Simulation summary

When Li2AlH5 [P4/mmm] is calculated with HSE06+BSE, the E$_{b}$ (lowest direct exciton) is 0.660 eV. Experiment gives Cs2SiF6 (Fm-3m) a refractive index of 1.38 (at 589.3 nm). We ran HSE06+BSE on Cs$_{2}$SiF$_{6}$ [Fm-3m] and found that its E$_{b}$ (lowest direct exciton) is 1.690 eV and its refractive index n at 589 nm with electron-hole interaction is 1.470. Experimentally, LiAlSiO4 (low eucryptite) has a refractive index of 1.58 (at 589 nm, mean of principal indices). When LiAlSiO$_{4}$ [I-4] is calculated with HSE06+BSE, the E$_{b}$ (lowest direct exciton) is 1.200 eV, the lowest optically allowed excitonic transition energy is 6.319 eV and the refractive index n at 589 nm with electron-hole interaction is 1.667. Measurements on unstrained BaO2 (I4/mmm) find a refractive index of 1.85 (at 589 nm, greatest principal value). We ran G0W0+BSE on tetragonal BaO2 [I4/mmm] (-4.5% biaxial strain in the (110) plane, other dimensions held) and found that its E$_{b}$ (lowest direct exciton) is 0.558 eV and its refractive index n at 589 nm with electron-hole interaction is 1.901. We ran HSE06+BSE on SnCl$_{2}$F [I4/mmm] (at a pressure of 2 GPa) and found that its E$_{b}$ (lowest direct exciton) is 0.582 eV and its lowest optically allowed excitonic transition energy is 2.297 eV. When ZnN6 [C2] is calculated with HSE06+BSE, the E$_{b}$ (lowest direct exciton) is 2.632 eV and the lowest optically allowed excitonic transition energy is 4.205 eV. We ran HSE06+BSE on β-Zn2P2O7 [C2/m] and found that its E$_{b}$ (lowest direct exciton) is 0.794 eV and its refractive index n at 589 nm with electron-hole interaction is 1.732. When Ba2HgO2Br2 [C2/m] (+2.4% uniaxial strain along [001], other dimensions held) is calculated with HSE06+BSE, the E$_{b}$ (lowest direct exciton) is 1.329 eV, the lowest optically allowed excitonic transition energy is 4.469 eV and the refractive index n at 589 nm with electron-hole interaction is 2.076. When C$_{10}$H$_{6}$Ga$_{2}$F$_{4}$N$_{4}$ [C2/m] (uniaxial [001] strain of +1.5%) is calculated with HSE06+BSE, the E$_{b}$ (lowest direct exciton) is 1.485 eV, the lowest optically allowed excitonic transition energy is 3.642 eV and the refractive index n at 589 nm with electron-hole interaction is 1.840. We ran HSE06+BSE on NaLiCdTiO$_{4}$ [I-4] ((001) plane strained biaxially by -3%) and found that its E$_{b}$ (lowest direct exciton) is 0.753 eV, its lowest optically allowed excitonic transition energy is 4.448 eV and its refractive index n at 589 nm with electron-hole interaction is 1.988. When Ba$_{2}$ZnWO$_{6}$ [Fm-3m] is calculated with HSE06+BSE, the E$_{b}$ (lowest direct exciton) is 0.922 eV, the lowest optically allowed excitonic transition energy is 4.193 eV and the refractive index n at 589 nm with electron-hole interaction is 2.271. We ran HSE06+BSE on NaSnAlF$_{6}$ [P1] and found that its E$_{b}$ (lowest direct exciton) is 1.422 eV, its lowest optically allowed excitonic transition energy is 4.411 eV and its refractive index n at 589 nm with electron-hole interaction is 1.740. We ran HSE06+BSE on PNO [Cc] and found that its E$_{b}$ (lowest direct exciton) is 1.685 eV, its lowest optically allowed excitonic transition energy is 5.807 eV and its refractive index n at 589 nm with electron-hole interaction is 1.816. In the lab, unstrained Nb2O5 (B, C2/c) shows a refractive index of 2.64 (at 632.8 nm). We ran HSE06+BSE on Nb$_{2}$O$_{5}$ [C2/m] (sheared by +2.25% between the [100] and [010] axes) and found that its E$_{b}$ (lowest direct exciton) is 0.658 eV, its lowest optically allowed excitonic transition energy is 3.599 eV and its refractive index n at 589 nm with electron-hole interaction is 2.208. We ran HSE06+BSE on BAsH$_{5}$Br [Cmc2$_{1}$] and found that its E$_{b}$ (lowest direct exciton) is 1.485 eV, its lowest optically allowed excitonic transition energy is 4.573 eV, its threshold energy for strong absorption (10 per micrometer) is 4.499 eV, its optical reflectivity at a wavelength of 589 nm is 9.270 % and its refractive index n (λ = 589 nm) is 1.875. We ran HSE06+BSE on NaNbO$_{3}$ [P4mm] and found that its E$_{b}$ (lowest direct exciton) is 0.541 eV, its lowest optically allowed excitonic transition energy is 3.517 eV, its threshold energy for strong absorption (10 per micrometer) is 3.367 eV, its optical reflectivity at a wavelength of 589 nm is 16.36 % and its refractive index n (λ = 589 nm) is 2.358.